Formula  Space group  Case  Functional  Remark  Result  experiment
Zr-Ta-Fe compound ZrTaFe2  Fm-3m, No. 225  -  r2SCAN  -  Fe spin moment magnitude (with SOC) 1.55 μB  -
tetragonal LaC2  I4/mmm, No. 139  -  vdW-DF-cx  -  heat of formation -0.22 eV atom⁻¹  formation enthalpy -17 kcal/mol (298 K)
scandium magnesium nitride Sc3MgN  Cm, No. 8  -  r2SCAN  -  number of electrons outside the atoms per formula unit 0.33  -
ordered Sn0.0625Ge0.75Si0.1875  P3m1, No. 156  +3% biaxial strain parallel to (0001), zero out-of-plane strain  GFN1-xTB (tight binding)  -  strain energy 19.36 meV atom⁻¹; average in-plane normal stress (+ tensile, − compressive) 3.890 GPa  -
Cs3Au3Bi2  R-3m  -  r2SCAN+rVV10  -  E_hull 0.0 meV atom⁻¹; cohesive energy 2.81 eV atom⁻¹; volumetric mass density 7.95 g cm⁻³; ΔH_f (incl. SOC) -0.414 eV atom⁻¹  -
MgNi2Sn  P63/mmc  -  r2SCAN  -  reflectance at 450 nm 38 %; reflectance at 550 nm 54 %; reflectance at 633 nm 55 %; reflectance at 650 nm 55 %  -
Ti-Zn-In compound Ti3Zn2In2  Cmmm, No. 65  -  r2SCAN  -  In 5p orbital occupancy per atom 2.7; occupied In 5p band center relative to the Fermi level -3.18 eV  -
ordered LiTa0.125Nb0.875O3  R3, No. 146  -  PBE0  -  heat of formation -2.70 eV atom⁻¹  -
Hf3Se2  I4/mmm  -  r2SCAN+rVV10  -  density of states at the Fermi level with spin-orbit coupling 0.30 per eV per atom  -
perovskite KMgF3  Pm-3m, No. 221  -  rVV10  -  elastic constant C33 139 GPa; elastic constant C44 46.0 GPa; elastic constant C66 46.0 GPa  C44 50 GPa (298 K, ultrasonic pulse superposition)
Sr2OsH6  Fm-3m  -  PBEsol, at the ground state's structure  -  estimated energy of the trivalent cerium 5d state below the bottom of the conduction band 0.15 eV  -
strontium calcium silicide Sr4CaSi2  C2/m, No. 12  -  r2SCAN  -  energy above the lowest-energy combination of other phases 19 meV atom⁻¹; electronic DOS g(E_F) 0.14 per eV per atom  -
Zr3TaRu4  R-3m  -  r2SCAN  -  NN Zr–Ru separation 2.73 Å; NN Ta–Ru separation 2.75 Å  -
Hf4SiN3  P63/mmc  -  r2SCAN  -  real part of the dielectric function at 633 nm -11; ε″(633 nm) 24  -
Fe-Nb-In compound Fe2NbIn  P4/mmm, No. 123  -  r2SCAN  -  Nb 4d contribution to N(E_F) in states per eV per Nb atom 0.67; Fe 3d contribution to N(E_F) in states per eV per Fe atom 0.48; In 5s contribution to N(E_F) in states per eV per In atom 0.018; In 5p contribution to N(E_F) in states per eV per In atom 0.11  -
CrI2  C2/m  -  r2SCAN+U+rVV10  -  cell volume per atom 33.8 Å³ per atom  CrI2 (Cmc21): volume 33.43 Å³/atom (diffraction)
sodium strontium actinium sulfide NaSr2AcS4  P2/m, No. 10  -  r2SCAN+rVV10  -  n-type DOS effective mass 0.69 m_0; effective density of states at the conduction band edge at 300 K 1.4e+19 cm⁻³; energy of the next conduction band above the lowest one 1.82 eV; hole eff. mass 1.5 m_0; hole density-of-states effective mass 2.8 m_0; VB effective density of states at 300 K 1.2e+20 cm⁻³  -
Ba-Ag-Au-Sn compound BaAgAu2Sn  I-4m2, No. 119  -  r2SCAN  metallic, and in good metals electrons carry most of the heat  Pugh ratio (K/G) 4.77; longitudinal wave speed c_L 2.95 km s⁻¹; v_t 1.19 km s⁻¹; Debye-averaged speed of sound 1.35 km s⁻¹; Debye temperature T_D 137 K; κ_min 0.34 W m⁻¹ K⁻¹  -
iron niobium oxide FeNbO4  C2/m, No. 12  -  HSE06, on the structure from r2SCAN+U, of the electrons alone, at long wavelengths  -  index of refraction (n) 2.167; optical birefringence 0.093  -
Ca-Rh-Bi compound Ca2Rh2Bi  C2/c, No. 15  -  r2SCAN  -  real part of the dielectric function at 633 nm 0.72; ε″(633 nm) 15  -
Mg5Te4S  I-4m2  -  Boltzmann equation in r2SCAN+rVV10  -  r2SCAN BTE coherent share of κ_lat at 300 K 1.29 %; highest-to-lowest directional ratio of lattice thermal conductivity κ_l at 300 K obtained by solving the BTE with r2SCAN force constants 1.54; lowest principal lattice thermal conductivity at 300 K from the phonon Boltzmann equation with r2SCAN force constants 5.59 W m⁻¹ K⁻¹; mean relative phonon linewidth at 300 K (BTE, r2SCAN) 0.91 %; average κ_L at 300 K (BTE, r2SCAN) 7.62 W m⁻¹ K⁻¹  -
rubidium potassium lanthanum bromide RbK2LaBr6  R3, No. 146  -  vdW-DF2  -  heat of formation -2.19 eV atom⁻¹  -
lanthanum magnesium manganese oxide La2MgMnO6  R-3, No. 148  -  r2SCAN  -  largest local moment 2.47 μB; saturation magnetisation μ_0M_s 0.00 T; ferromagnetic stabilization energy relative to the lowest competing magnetic order -6 meV per magnetic atom  -
Ba-Pd-Ga compound Ba3Pd2Ga3  Cmcm, No. 63  -  r2SCAN  -  width of the photon-energy range with hyperbolic dispersion 0.00 eV; ⟨ε_2^inter⟩ (800–2500 nm) 34  -